Computed values

Calculations on CuFeBr2I2 in P1 (-1% biaxial strain in the (010) plane) with HSE06 yield a length of lattice vector a of 6.247 Å, a cell length b of 6.366 Å, a cell parameter along the c axis of 6.880 Å, a D_calc of 4.056 g cm⁻³, a mean distance to the closest neighbouring atom of 2.448 Å and a smallest first-neighbour distance of bromine of 2.359 Å.

Calculations on Al incorporated on the Si sublattice (site 1 of 2) in Ge3Si2 in I-4m2 (1 out of 20) with r2SCAN yield a length of lattice vector a of 3.946 Å, a cell parameter along the c axis of 27.88 Å, an average bond length at the dopant site (4 nearest neighbors) of 2.450 Å and a ΔV/V (per-atom volumes) of 0.465 %.

With r2SCAN, we obtain for Zn substituting for Mg (site 1 of 2) in CaMg6Y in P4/mmm (1 in 24) a length of lattice vector a of 6.606 Å, a cell parameter along the c axis of 4.719 Å, an average bond length at the dopant site (12 nearest neighbors) of 3.261 Å and a ΔV/V (per-atom volumes) of -1.380 %.

With HSE06, we obtain for S substituting for N (4-fold site) in LiCaMgSiN3 in C2/m (1 in 12) a length of lattice vector a of 5.599 Å, a cell length b of 9.909 Å, a cell parameter along the c axis of 6.202 Å, a mean separation between the doped site and its nearest neighbour (NN) of 2.202 Å and a ΔV/V (per-atom volumes) of 5.433 %.

Experimentally, CuV2S4 (Fd-3m) has a = 9.808 Å (spinel). With B3LYP, we obtain for CuV2S4 in Fd-3m a length of lattice vector a of 10.078 Å.

With r2SCAN, we obtain for Bi incorporated on the Mg sublattice (6-fold site) in majindeite (Mg2Mo3O8) (1 out of 4) (remark: doubtful: this method may have relaxed the cell to another structure than the given one) a length of lattice vector a of 5.764 Å, a cell parameter along the c axis of 10.87 Å, an average bond length at the dopant site (6 nearest neighbors) of 2.357 Å and a ΔV/V (per-atom volumes) of 5.562 %.

Calculations on BaAl4Se7 in Pc with PBE yield a length of lattice vector a of 7.739 Å, a cell length b of 6.632 Å, a cell parameter along the c axis of 15.001 Å and a lattice angle β of 120.91 deg.

In the lab, Cu6SnMoS8 (hemusite) at ambient pressure shows a density of 4.47 g/cm³. Calculations on hemusite (Cu6SnMoS8) (external pressure of 4 GPa) with HSE06 yield a length of lattice vector a of 10.66 Å, a D_calc of 4.672 g cm⁻³, a mean distance to the closest neighbouring atom of 2.268 Å, a smallest first-neighbour distance of sulfur of 2.233 Å, a maximum first-shell bond length around sulfur of 2.388 Å and a relative change in volume ΔV/V0 of -5.860 %.

With r2SCAN+D3(BJ), we obtain for RbTaSBr4 in C2 a length of lattice vector a of 12.06 Å, a cell length b of 5.219 Å, a cell parameter along the c axis of 7.333 Å, a D_calc of 4.736 g cm⁻³, a mean distance to the closest neighbouring atom of 2.573 Å and a conventional-cell β of 110.1 deg.

Calculations on Ir incorporated on the Mg sublattice in pseudobrookite MgTi2O5 (1 out of 6) with PBEsol yield a length of lattice vector a of 3.770 Å, a cell length b of 9.635 Å, a cell parameter along the c axis of 9.995 Å, an average bond length at the dopant site (6 nearest neighbors) of 2.042 Å and a ΔV/V (per-atom volumes) of 0.445 %.

Calculations on Hf3CO2 in Immm (+1% biaxial strain in the (001) plane) with r2SCAN yield a length of lattice vector a of 3.211 Å, a cell length b of 4.547 Å, a cell parameter along the c axis of 10.02 Å, a D_calc of 13.16 g cm⁻³, a mean distance to the closest neighbouring atom of 2.239 Å and a smallest first-neighbour distance of oxygen of 2.290 Å.

With r2SCAN, we obtain for Na2ZnGe2Se6 in Fmmm a length of lattice vector a of 11.12 Å, a cell length b of 11.12 Å and a cell parameter along the c axis of 18.85 Å.

Calculations on Al incorporated on the Pt sublattice in FePtPdCu in I-4m2 (1 out of 8) with r2SCAN yield a length of lattice vector a of 3.905 Å, a cell parameter along the c axis of 7.109 Å, an average bond length at the dopant site (12 nearest neighbors) of 2.667 Å and a ΔV/V (per-atom volumes) of -0.223 %.

Experimentally, YbFeO3 (Pnma) has a = 5.557, b = 7.57, c = 5.233 Å (diffraction, on the paper's own axes). Calculations on orthoferrite YbFeO3 in Pnma with LDA yield a length of lattice vector a of 5.335 Å, a cell length b of 7.203 Å and a cell parameter along the c axis of 4.997 Å.

With r2SCAN, we obtain for B2NP in P-4m2 a length of lattice vector a of 2.902 Å, a cell parameter along the c axis of 4.136 Å, a D_calc of 3.175 g cm⁻³, a mean distance to the closest neighbouring atom of 1.738 Å, a smallest first-neighbour distance of nitrogen of 1.688 Å and a maximum first-shell bond length around nitrogen of 1.688 Å.

Calculations on Mn2Fe5Ni3 in P2/m with PBEsol (remark: doubtful) yield a length of lattice vector a of 4.288 Å, a cell length b of 2.452 Å, a cell parameter along the c axis of 10.17 Å, a D_calc of 8.885 g cm⁻³, a mean distance to the closest neighbouring atom of 2.434 Å and a conventional-cell β of 98.86 deg.